DFT results

Compound  Symmetry  System  Theory  Remark  Result  lab value
TbGa  Cmcm  -  r2SCAN  -  σ_abs/V for a small spherical nanoparticle in water at λ = 400–700 nm 18 μm²/μm³; σ_abs/V for a small spherical nanoparticle in water at λ = 700–1350 nm 7.0 μm²/μm³  -
BaLaAuTe2Se  Cmcm  -  r2SCAN+rVV10 shifted to the HSE06 gap  -  calculated E_onset − Eg 0.49 eV; energy at which direct absorption first reaches 10 per micrometre 2.53 eV; α_direct at λ = 589 nm 2.0 per μm; ideal PCE at 0.5 μm absorber thickness (direct transitions only) 17.1 %  -
NaAuTe  #186  -  PBEsol  -  formation energy -0.5 eV atom⁻¹  -
LaMg₂Ag₂  #139  -  r2SCAN  -  Drude plasma frequency 5.18 eV; rms electron group velocity at EF 5.82 ×10⁵ m/s; product of resistivity and mean free path 11.2 ×10⁻¹⁶ Ω m²; minimum plasma frequency 5.06 eV; highest plasma frequency ωp in any direction 5.24 eV; resistivity × MFP along the best axis 10.8 ×10⁻¹⁶ Ω m²  -
K2NiF4-type Sr₂RuO₄  -  -  r2SCAN  -  Pugh's ratio B/G 1.88; longitudinal wave speed cL 6.53 km/s; speed of sound (transverse waves) 3.64 km/s; Debye-averaged speed of sound 4.06 km/s; Debye temperature (ΘD) 504 K; glass limit of κ_lat 1.3 W/(m K)  Debye temperature 410 K (calorimetric, T^3 term of the specific heat)
CrZrSbO6  P42nm  at 600 K  r2SCAN+U  -  3rd-order/2nd-order force ratio in percent for thermal displacements with classical statistics 18; 100 × τ_4ph⁻¹/τ_total⁻¹ for heat-carrying modes 6; coherences' conductivity κC as a percentage of total lattice thermal conductivity 8  -
Tl₃GdS₃  #11  -  HSE06  -  calculated band gap 1.6 eV  -
ScIrZn₂  #139  -  r2SCAN  -  colour parameter L* 74; a* value 1; CIELAB yellow-blue coordinate b* -11; CIELAB chroma C* 11  -
PdCuTe₂Se₂  #10  3 + 3 superlattice  r2SCAN  -  atomic volume 22 Å³/atom  -
HfZr₂O₆  #14  -  r2SCAN  -  density 7.20 g/cc; energy relative to competing phases 0 meV per atom; cohesive energy per atom 7.63 eV atom⁻¹  -
C₁₂H₁₂Cl₃N₂Sb  #2  -  r2SCAN+rVV10  -  CBM effective mass 2.20 m_e  -
ZrCrAl6  P4/mmm  -  LDA (VWN)  -  magnetic moment per atom 0.2 μ_B/atom  -
C₁₃H₁₂AgN₃O₃  #2  -  r2SCAN+rVV10  -  elastic tensor component C44 17.7 GPa; elastic tensor component C55 5.3 GPa; elastic tensor component C66 3.9 GPa; elastic tensor component C14 2.5 GPa; elastic tensor component C15 0.0 GPa; elastic tensor component C16 -1.3 GPa  -
VFeNi₆  #123  -  r2SCAN  metallic, and in good metals electrons carry most of the heat  Pugh's ratio B/G 2.04; longitudinal wave speed cL 6.52 km/s; speed of sound (transverse waves) 3.55 km/s; Debye-averaged speed of sound 3.96 km/s; Debye temperature (ΘD) 533 K; glass limit of κ_lat 1.5 W/(m K)  -
La₄SnSb₂  #122  -  HSE06  -  DOS within ~0.4 eV of EF 0.778 states/eV per atom  -
TiCo₄Cu  #216  -  PBEsol+DMFT  -  largest long-lived d-shell local moment in the paramagnetic state 0.478 Bohr magnetons; largest unscreened (instantaneous) d-shell local moment 1.622 Bohr magnetons; ratio of the quasiparticle effective mass to the band mass 1.772  -
Na4CuAuAs2  C2/m  -  r2SCAN  -  EFG Vzz (Na) -0.54 ×10²¹ V/m²; quadrupole asymmetry parameter for sodium 0.32; Na NQCC (absolute value) 1.35 MHz; highest nuclear quadrupole resonance frequency of sodium 0.686 MHz; EFG Vzz (Cu) -7.56 ×10²¹ V/m²; quadrupole asymmetry parameter for copper 0.50  -
In₂SnBi₂  #12  -  r2SCAN  doubtful  formation energy 0.1 eV atom⁻¹  -
ScIr₅Ga₄  #123  -  r2SCAN  -  Drude plasma frequency 4.96 eV; rms electron group velocity at EF 7.41 ×10⁵ m/s; product of resistivity and mean free path 16.5 ×10⁻¹⁶ Ω m²; minimum plasma frequency 4.45 eV; highest plasma frequency ωp in any direction 5.20 eV; resistivity × MFP along the best axis 15.3 ×10⁻¹⁶ Ω m²  -
Ti₂TeS₂  #11  -  r2SCAN  -  interband ε2 at 0.5 eV 41; interband ε2 at 0.75 eV 36; interband ε2 at 1 eV 32; interband ε2 at 1.25 eV 22; interband ε2 at 1.5 eV 15; interband ε2 at 2 eV 8.6  -
crystalline Os₃Nb in contact with a-Al₂O₃, interfacial oxygen 2 nm⁻²  -  -  r2SCAN  a learned potential made the glass; this method failed its lab check  effective work function of the metal on the dielectric 4.837 eV  -
T2-MgAl₂C₂  #164  N at the C position  a hydrogen-like model (on r2SCAN's band mass)  a hydrogen-like estimate  donor ionization energy 0.01 eV; ionisation energy of the defect's deepest level with respect to the closer band edge 0.01 eV  -
ordered Hf₀.₂Zr₀.₈Se₂  #164  -  r2SCAN+rVV10  -  lowest optical-branch frequency at the BZ center (negative for an imaginary mode) 13.63 1/cm  -
CdTcO₄I  #12  -  r2SCAN+SOC  -  spin-splitting energy ΔE (VB) 0.00 meV; valence-band spin-splitting strength αv 0.00 eV Å; conduction-band spin splitting Δc 0.00 meV; spin-splitting coefficient α for conduction electrons 0.00 eV Å  -